Laboratory data

compound & method & unit cell volume [Å³] \\
\hline
LaB6 (Pm-3m, 7 atoms per cell) & experiment & 71.22 \\
NaYbS2 (R-3m, hexagonal axes, Z = 3, 293 K, diffraction) & experiment & 260.1 \\
Si (Fd-3m, 8 atoms per cell, 298 K) & experiment & 160.2 \\
Cs3NdMo3O12 (Pnma, 76 atoms per cell, diffraction) & experiment & 1509 \\